Simulation summary

Calculations on CaSeO4 (I4_1/a, No. 88) (lattice parameters set to CaMoO4 values) with HSE06@PBE yield a calculated band gap of 5.50 eV. With HISS, we obtain for Zn2Cu6N (Fm-3m, No. 225) a calculated band gap of 0.00 eV. With mBJ, we obtain for SnSi2Ge3 (I-4m2, No. 119) (under uniaxial strain of -2% in the [001] direction) a calculated band gap of 0.67 eV. With DFT-HSE06, we obtain for AuYBaS3 (Cmcm, No. 63) a calculated band gap of 2.48 eV. With DFT-HSE06, we obtain for SrLaO4 (Cm, No. 8) a calculated band gap of 1.76 eV. With DFT-PBEsol, we obtain for the (100) surface of UIrSi3 (I4mm) (8.2 Å film) a calculated band gap of 0.00 eV. In the lab, bulk UIrSi3 (I4mm) shows a band gap of 0 eV (a metal, no gap). Calculations on gamma-WSr3O6 with DFT-HSE06 yield a calculated band gap of 4.57 eV. With HSE06+D3, we obtain for Bi15Po2O16Cl15 (Cm) a calculated band gap of 2.02 eV.